First-principles data

## indium sulfide InS, 2D form
DFT (PBEsol) results
calculated largest energy gap near the Fermi level: 1.940 eV
calculated electronic gap between occupied and empty levels: 1.940 eV

## barium calcium titanium oxide BaCaTi2O6 (Amm2, #38), strontium substitutional on barium (Sr_Ba), site fraction 1/4
HSE06 hybrid DFT results
calculated largest energy gap near the Fermi level: 3.637 eV
calculated electronic gap between occupied and empty levels: 3.637 eV

## BiCuSeO (P4/nmm), Br substituting for Se, 1 in 8
DFT-LDA results
calculated largest energy gap near the Fermi level: 0.287 eV
calculated electronic gap between occupied and empty levels: 0.000 eV
experiment: undoped BiCuSeO (tetragonal ZrCuSiAs type, P4/nmm): band gap = 0.8 eV (powder, 300 K, UV-Vis diffuse reflectance)

## ordered W0.5Mo0.5Se2 (P-6m2, #187), chlorine substitutional on selenium (Cl_Se) (next to 3 Mo), site fraction 1/16
DFT (PBE) results
calculated largest energy gap near the Fermi level: 0.592 eV
calculated electronic gap between occupied and empty levels: 0.000 eV
experiment: W0.5Mo0.5Se2 (monolayer, P63/mmc): optical gap = 1.65 eV (monolayer, 12 K, photoluminescence)

## barium hafnium titanium oxide Ba3HfTi2O9 (Pmm2, #25), potassium substitutional on barium (K_Ba) (site 1 of 2), site fraction 1/6
DFT (PBE) results
remark: doubtful: the moment doesn't fit the electron count, so bands are partly filled on this k-mesh
calculated largest energy gap near the Fermi level: 2.325 eV
calculated electronic gap between occupied and empty levels: 0.000 eV

## InSe, Si substituting for In in a sheet, 1 in 18
HSE06 hybrid DFT results
calculated largest energy gap near the Fermi level: 1.711 eV
calculated electronic gap between occupied and empty levels: 0.000 eV
largest atomic spin magnetic moment: 0.039 μ_B

## magnesium oxide MgO (R-3m, #166), neutral magnesium monovacancy (V_Mg), (111)-oriented, in-plane biaxial strain of -2.4%, supercell size 32 atoms
HSE06 hybrid DFT results
calculated largest energy gap near the Fermi level: 6.081 eV
calculated electronic gap between occupied and empty levels: 0.000 eV
net spin magnetic moment per cell: 1.995 μ_B
largest atomic spin magnetic moment: 0.203 μ_B
experiment: undoped MgO (Fm-3m): band gap = 7.7 eV (approximate)

## NASICON-type PbTi4P6O24, neutral titanium monovacancy (V_Ti) (site 2 of 2), 35-atom supercell
LAK results
calculated largest energy gap near the Fermi level: 2.484 eV
calculated electronic gap between occupied and empty levels: 0.000 eV

## ordered Li2S0.5Se0.5 (R-3m, #166)
HSE06 hybrid DFT results
calculated largest energy gap near the Fermi level: 3.905 eV
calculated electronic gap between occupied and empty levels: 3.905 eV

## α-GeTe (R3m), neutral Ge vacancy, 32-atom cell
r2SCAN meta-GGA results
remark: doubtful
calculated largest energy gap near the Fermi level: 0.730 eV
calculated electronic gap between occupied and empty levels: 0.000 eV
experiment: undoped GeTe (distorted rock salt, R3m): band gap = 0.6 eV

## corundum-type Ga2O3
HSE06@PBE results
calculated largest energy gap near the Fermi level: 4.439 eV
calculated electronic gap between occupied and empty levels: 4.439 eV
experiment: band gap = 5.1 eV (α, corundum)

## hafnium carbide HfC (P6_3mc, #186), neutral hafnium monovacancy (V_Hf) (site 2 of 2), 32-atom supercell
HSE06@PBE results
calculated largest energy gap near the Fermi level: 0.847 eV
calculated electronic gap between occupied and empty levels: 0.344 eV

## ordered GaSe0.5S0.5, neutral gallium on the selenium site (Ga_Se) in a sheet, 32-atom supercell
HSE06 hybrid DFT results
remark: doubtful
calculated largest energy gap near the Fermi level: 0.735 eV
calculated electronic gap between occupied and empty levels: 0.735 eV
net spin magnetic moment per cell: 1 μ_B

## wurtzite MgTe (P6_3mc, #186), (0001) biaxial strain, ε_∥ = -0.75%
HSE03 results
calculated largest energy gap near the Fermi level: 2.954 eV
calculated electronic gap between occupied and empty levels: 2.954 eV
experiment: unstrained MgTe (β, wurtzite, P63mc): band gap = 3.49 eV (direct)

## GeSi2N4 (P2_1/m, #11)
HSE06 hybrid DFT results
calculated largest energy gap near the Fermi level: 5.293 eV
calculated electronic gap between occupied and empty levels: 5.293 eV

## InGa3O6 (R3), Al substituting for Ga (site 3 of 3), 1 in 12
HSE06@PBE results
calculated largest energy gap near the Fermi level: 3.897 eV
calculated electronic gap between occupied and empty levels: 3.897 eV
experiment: In0.5Ga1.5O3 (alloy, monoclinic beta-Ga2O3 type (dominant), C2/m): band gap = 4.55 eV (film)

## RbCOF3 (P21/c), K substituting for Rb, 1 in 8
B3LYP+D4 results
calculated largest energy gap near the Fermi level: 8.528 eV
calculated electronic gap between occupied and empty levels: 8.528 eV

## barium tin fluoride BaSnF4, neutral tin monovacancy (V_Sn) in a sheet, 24-atom supercell
HSE06@PBE results
remark: doubtful
calculated largest energy gap near the Fermi level: 2.459 eV

## K2As2SnS6 (P-3, #147), magnesium substitutional on arsenic (Mg_As), site fraction 1/6
optB88-vdW results
calculated largest energy gap near the Fermi level: 1.220 eV
calculated electronic gap between occupied and empty levels: 0.000 eV
experiment: undoped K2As2SnS6 (P-3): band gap = 1.89 eV (powder, diffuse reflectance)

## WSeTe (P-6m2, #187), iodine substitutional on selenium (I_Se), site fraction 1/8
rev-vdW-DF2 results
calculated largest energy gap near the Fermi level: 0.430 eV
calculated electronic gap between occupied and empty levels: 0.000 eV

## ordered Ta1.5Nb0.5O5 (Pm, #6)
r2SCAN meta-GGA results
calculated largest energy gap near the Fermi level: 2.456 eV
calculated electronic gap between occupied and empty levels: 2.456 eV

## manganese hafnium oxide MnHfO3 (R3c, #161), indium substitutional on manganese (In_Mn), site fraction 1/8
DFT-LDA results
calculated largest energy gap near the Fermi level: 0.569 eV
calculated electronic gap between occupied and empty levels: 0.020 eV

## cadmium titanium chloride CdTiCl6, 2D form
DFT-LDA results
calculated largest energy gap near the Fermi level: 1.932 eV
calculated electronic gap between occupied and empty levels: 1.932 eV

## Li4NH (I41/a)
DFT (PBEsol) results
calculated largest energy gap near the Fermi level: 1.934 eV
calculated electronic gap between occupied and empty levels: 1.934 eV

## indium gallium nitride In2GaN3 (C2/m, #12), biaxial ε_∥ = +2.25% in (10-10) ∥ {211}_cubic
HSE06 hybrid DFT results
calculated largest energy gap near the Fermi level: 1.535 eV
calculated electronic gap between occupied and empty levels: 1.535 eV

## Cd3S2Se (P3m1, #156)
HSE06@PBE results
calculated largest energy gap near the Fermi level: 1.643 eV
calculated electronic gap between occupied and empty levels: 1.643 eV

## Cd3ZnS2Se2 (P3m1), neutral S vacancy (next to 1 Cd and 3 Zn), 32-atom cell
HSE06@PBE results
calculated largest energy gap near the Fermi level: 1.699 eV
calculated electronic gap between occupied and empty levels: 1.699 eV

## ordered Ge0.5Si2.5N4 (Pm, #6), oxygen substitutional on nitrogen (O_N) (site 7 of 8), site fraction 1/16
DFT (PBEsol) results
calculated largest energy gap near the Fermi level: 3.511 eV
calculated electronic gap between occupied and empty levels: 0.000 eV

## Mg2Cd2Se3Te (Pmm2, #25), neutral cadmium on the tellurium site (Cd_Te), 32-atom supercell
revPBE+D3(BJ) results
calculated largest energy gap near the Fermi level: 0.794 eV
calculated electronic gap between occupied and empty levels: 0.794 eV

## zirconium oxide ZrO2 (P4_2/nmc, #137), neutral oxygen monovacancy (V_O), 24-atom supercell
DFT (PBEsol) results
calculated largest energy gap near the Fermi level: 2.711 eV
calculated electronic gap between occupied and empty levels: 1.018 eV
experiment: undoped ZrO2 (tetragonal, P42/nmc): band gap = 5.8 eV

## SrFe2P4O14 (P-1, #2)
HSEsol results
remark: not the ground state
calculated largest energy gap near the Fermi level: 3.662 eV
calculated electronic gap between occupied and empty levels: 3.662 eV
largest atomic spin magnetic moment: 4.091 μ_B

## Sb2SeSTe (P2/m, #10), lead substitutional on antimony (Pb_Sb) (next to 2 S, 1 Se and 3 Te), site fraction 1/16
PBE+D3(BJ) results
calculated largest energy gap near the Fermi level: 0.458 eV
calculated electronic gap between occupied and empty levels: 0.000 eV